We ran r2SCAN and HSE06 on Cs2LiFe(CN)6 in Fm-3m, No. 225 (remark: has imaginary modes) and found that its ε_inf is 2.57, its index of refraction (n) is 1.60, its Δn is 0.000, its normal-incidence reflectance below the band gap is 0.054, its electronic polarisability is 24.0 Å³ per formula unit and its highest polar LO phonon frequency is 2173 1/cm.
When Sr7ZrSi6O21 in R-3, No. 148 is calculated with HSE06, the ε_inf is 2.79, the index of refraction (n) is 1.67, the Δn is 0.003, the normal-incidence reflectance below the band gap is 0.063 and the electronic polarisability is 45.4 Å³ per formula unit.
When ZnMnTeSe in R3m, No. 160 is calculated with r2SCAN+rVV10 and HSE06, the ε_inf is 6.26, the ε_0 − ε_∞ is 2.51, the index of refraction (n) is 2.50, the Δn is 0.040, the normal-incidence reflectance below the band gap is 0.184 and the electronic polarisability is 16.1 Å³ per formula unit.
We ran HSE06 on monoclinic AlNbO4 and found that its ε_inf is 3.72, its index of refraction (n) is 1.93, its Δn is 0.092, its normal-incidence reflectance below the band gap is 0.101 and its electronic polarisability is 8.01 Å³ per formula unit.
We ran HSE06 on monoclinic SrNb2O6 and found that its ε_inf is 4.41, its index of refraction (n) is 2.10, its Δn is 0.157, its normal-incidence reflectance below the band gap is 0.126 and its electronic polarisability is 15.2 Å³ per formula unit.
When Cs2CaF4 in I4/mmm is calculated with HSE06, the ε_inf is 2.18, the index of refraction (n) is 1.48, the Δn is 0.005, the normal-incidence reflectance below the band gap is 0.037 and the electronic polarisability is 10.1 Å³ per formula unit.
When ZnSc2F8 in C2/m is calculated with HSE06, the ε_inf is 2.34, the index of refraction (n) is 1.53, the Δn is 0.075, the normal-incidence reflectance below the band gap is 0.044 and the electronic polarisability is 9.81 Å³ per formula unit.
In experiments on ZnS (F-43m), the electronic permittivity is 5.13. In experiments on ZnS (wurtzite, P63mc), the size of the birefringence is 0.02. In experiments on ZnS (zincblende, F-43m), the refractive index is 2.3. When ZnS in P6_3mc, No. 186 is calculated with HSE06, the ε_inf is 5.14, the index of refraction (n) is 2.27, the Δn is 0.002, the normal-incidence reflectance below the band gap is 0.150 and the electronic polarisability is 5.42 Å³ per formula unit.
We ran HSE06 on PdSeO4 in C2/c and found that its ε_inf is 3.42, its index of refraction (n) is 1.85, its Δn is 0.214, its normal-incidence reflectance below the band gap is 0.089 and its electronic polarisability is 9.81 Å³ per formula unit.
We ran r2SCAN and r2SCAN+rVV10 on Tl5Nb2S4Cl9 in Immm (remark: has imaginary modes) and found that its ε_inf is 4.77, its index of refraction (n) is 2.18, its Δn is 0.119, its normal-incidence reflectance below the band gap is 0.138, its electronic polarisability is 68.1 Å³ per formula unit and its highest polar LO phonon frequency is 585 1/cm.
When CaInAlS4 in Cmcm, No. 63 is calculated with HSE06, the ε_inf is 4.53, the index of refraction (n) is 2.13, the Δn is 0.134, the normal-incidence reflectance below the band gap is 0.130 and the electronic polarisability is 21.9 Å³ per formula unit.
When orthorhombic CsPbBr3 in Pnma, No. 62 is calculated with PBE, the ε_inf is 4.23.
We ran r2SCAN on monoclinic Cu2SiS3 in Cc and found that its ε_inf is 7.89, its ε_0 − ε_∞ is 1.83, its index of refraction (n) is 2.81, its Δn is 0.081, its normal-incidence reflectance below the band gap is 0.226 and its electronic polarisability is 17.4 Å³ per formula unit.
We ran HSE06 on HfZrS4 in C2/m, No. 12 and found that its ε_inf is 6.88, its index of refraction (n) is 2.62, its Δn is 0.773, its normal-incidence reflectance below the band gap is 0.201 and its electronic polarisability is 22.0 Å³ per formula unit.
Experiment gives Al2O3 (R-3c) an electronic permittivity of 3.1 (single crystal, 300 K). We ran RPBE on α-Al2O3 in R-3c and found that its ε_inf is 3.28.
When CaFe2(P2O7)2 in P-1 is calculated with HSE06, the ε_inf is 3.04, the index of refraction (n) is 1.74, the Δn is 0.076, the normal-incidence reflectance below the band gap is 0.074 and the electronic polarisability is 24.4 Å³ per formula unit.